* IrO2(100) (P4_2/mnm)/MgTa2O6(100) (P4_2/mnm) interface: r2SCAN+rVV10 shortest distance across the interface 1.92 Å, interface dipole (ID) -0.239 eV
* ScMg5 (P4/mmm): r2SCAN per-atom electron population of the occupied Sc(3d) states 2.2, occupied Sc 3d band centre relative to EF -0.88 eV
* CdSnTeO6 (P321, No. 150): r2SCAN minimum tellurium–oxygen bond distance d_min 1.92 Å, minimum tin–oxygen bond distance d_min 2.05 Å, minimum cadmium–oxygen bond distance d_min 2.21 Å
* CsScSeTe (R3m, No. 160): PBEsol (remark: without LO-TO splitting) ω_max(Γ) 250 cm⁻¹
* Ba2Y2O5 (C2/m, No. 12), H_i defect, at the chemical potential limit most favorable to the defect: r2SCAN with HSE06 band edges E_f(q = +1, EF = E_VBM) -1.67 eV, E_f(q = -1, EF = E_VBM) 4.33 eV
* BaMg3Sn2 (C2/m, No. 12), negative charge carriers (e⁻): r2SCAN+SOC (remark: The undoped crystal's own electrons and holes change the coefficient by 10 μV/K or more up to 10²¹ per cm³ at 300 K, up to 10²¹ at 600 K and up to 10²¹ at 900 K, and the second set's often at heavier doping and lower temperature too. Those values, of which some even have their sign reversed, hang on the overlap, and on giving electrons and holes the same relaxation time. r2SCAN can close a real gap. HSE06 gives these bands no gap) S (600 K, doping 1e+18 cm⁻³) 17 μV/K, S (600 K, doping 1e+19 cm⁻³) 17 μV/K, S (600 K, doping 1e+20 cm⁻³) 16 μV/K, S (600 K, doping 1e+21 cm⁻³) -3 μV/K
* SrS3 (Aea2): r2SCAN+SOC Seebeck coefficient S of the undoped material at 900 K 195 μV/K
* AgInTeS (Cc, No. 9), In_Ag defect, at the chemical potential limit most favorable to the defect: r2SCAN+rVV10 with HSE06 band edges (remark: further charges may be stable) defect formation energy at mid-gap 0.65 eV
* Mg2Ag2Zn3 (C2/m, No. 12): r2SCAN intraband plasma frequency 7.20 eV, vF,rms 11.2 ×10⁵ m/s, interconnect figure of merit ρλ 11.2 ×10⁻¹⁶ Ω m², minimum plasma frequency 6.29 eV, ħω_p (max) 7.92 eV, ρ × λ (best axis) 9.76 ×10⁻¹⁶ Ω m²
* Sr2InGa3Al4 (P-4m2, No. 115): r2SCAN interband ε2 at 3 eV 23, interband ε2 at 5 eV 4.2
* Ca2Pd2Ge (Fdd2, No. 43), negative charge carriers (e⁻): r2SCAN+SOC (remark: The undoped crystal's own electrons and holes change the coefficient by 10 μV/K or more up to 10²¹ per cm³ at 300 K, up to 10²¹ at 600 K and up to 10²¹ at 900 K, and the second set's often at heavier doping and lower temperature too. Those values hang on the overlap, and on giving electrons and holes the same relaxation time. HSE06 gives these bands no gap) largest ratio of power factor to scattering time at 300 K 5.4 ×10¹⁰ W/(m K² s), largest ratio of power factor to scattering time at 600 K 9.0 ×10¹⁰ W/(m K² s), largest ratio of power factor to scattering time at 900 K 5.1 ×10¹⁰ W/(m K² s)
* Rb5Au3O2 (Pbam, No. 55): r2SCAN+rVV10 per-axis rms displacement of Rb atoms from equilibrium at 0 K 0.056 Å, per-axis rms displacement of Au atoms from equilibrium at 0 K 0.046 Å, per-axis rms displacement of O atoms from equilibrium at 0 K 0.065 Å
* elpasolite Cs2LiCeCl6: r2SCAN+U energy above the ground-state hull 1 meV atom⁻¹, crystal density 3.40 g/cm^3
* Sr2AuIn7 (P-4m2): r2SCAN intraband plasma frequency 4.38 eV, vF,rms 8.64 ×10⁵ m/s, interconnect figure of merit ρλ 23.3 ×10⁻¹⁶ Ω m², minimum plasma frequency 2.26 eV, ħω_p (max) 5.12 eV, ρ × λ (best axis) 17.5 ×10⁻¹⁶ Ω m²
* B5Al2P4As3 (R3m): PET-OMAD-S (machine-learned potential) G_Hill 70.15 GPa, Young's modulus E in the Hill approximation 174.6 GPa, elastic stiffness constant C11 197.6 GPa, elastic stiffness constant C12 52.74 GPa, elastic stiffness constant C13 65.14 GPa, elastic stiffness constant C33 278.6 GPa
* Na2MgPb (P63/mmc): HSE06 calculated SOC-corrected band gap 0.00 eV [experiment: band gap = 0 eV (metallic, no gap)]
* BaCa2Mg, (110) film, about 12 Å thick (on the ordered crystal's own axes), with La for the outermost Ca: PBEsol (remark: doubtful) DOS within ~0.2 eV of EF 1.472 states/eV per atom
* beta-AgCuPO4: r2SCAN+U minimum phosphorus–oxygen bond distance d_min 1.53 Å, minimum copper–oxygen bond distance d_min 1.92 Å, minimum silver–oxygen bond distance d_min 2.33 Å
* Ni2RhP (Cmcm, No. 63): r2SCAN density of states at the Fermi level 0.64 per eV per atom
* KAgPuBr6 (P-31c, No. 163): r2SCAN+rVV10 total magnetic moment per atom 0.00 μ_B/atom
* Ca3Ag9Ga2 (Immm, No. 71): r2SCAN hyperbolic window width 0.00 eV, average imaginary part of the interband relative permittivity (800–2500 nm) 52
* ordered Ba0.5Sr0.5Mg (P4/mmm, No. 123): r2SCAN lowest zone-center optical phonon frequency (negative if imaginary) 35.17 cm⁻¹
* TiAu4 (I4/m), +2% biaxial strain in the (001) plane: PBEsol (remark: doubtful: the average over energy may be far from the value at the Fermi level itself, and can even change the other way) DOS within ~0.2 eV of EF 0.534 states/eV per atom
* CuMnVS4 (Imma, No. 74), for T = 300 K: r2SCAN ω at 50% κph accumulation 45 cm⁻¹, ω at 90% κph accumulation 111 cm⁻¹
* PbHfxGe1−xO3 (x = 0.5)/KNbO3, pseudomorphic on KNbO3(001): a dielectric-dependent hybrid+SOC (remark: this method failed a lab check: barrier for electrons) conduction band offset of KNbO3 with respect to PbHf0.5Ge0.5O3 -1.117 eV
* C2H10N2Nd2O16S4 (P-1, No. 2): r2SCAN+rVV10 (remark: 4f levels left out) bandgap pressure coefficient αP 37.3 meV/GPa, calculated volume deformation potential of the band gap aV -1.72 eV, calculated volume deformation potential of the minimum direct band gap -2.07 eV, bulk modulus 46.1 GPa
* AlNi2Cu5 (C2/m, No. 12): PBEsol+DMFT largest persistent d-electron local moment in the paramagnet 0.065 μ_B, max. d-shell μ_inst 0.945 μ_B, mass enhancement m*/m 1.221
* Mg2NiIn8 (P4/mmm, No. 123): r2SCAN interband ε2 at 3 eV 7.9, interband ε2 at 5 eV 1.9
* Ba3TiSn2O9 (P-3m1, No. 164): r2SCAN effective mass of electrons 0.49 m0
* In3Ti2Cl9 (Cmc21): r2SCAN+U+rVV10 total magnetic moment per atom 0.00 μ_B/atom
* a-ZrO2 with a largely disordered Zr3Pb overlayer, interfacial oxygen 4.5 nm⁻²: r2SCAN with HSE06 band edges (remark: a learned potential made the glass; doubtful) hole Schottky barrier 4.296 eV
* La5PdAg2 (Pbam, No. 55): r2SCAN per-atom electron population of the occupied La(5d) states 2.3, occupied La 5d band centre relative to EF -1.39 eV, per-atom electron population of the occupied La(4f) states 0.1, occupied La 4f band centre relative to EF -1.42 eV, per-atom electron population of the occupied Pd(4d) states 9.1, occupied Pd 4d band centre relative to EF -3.64 eV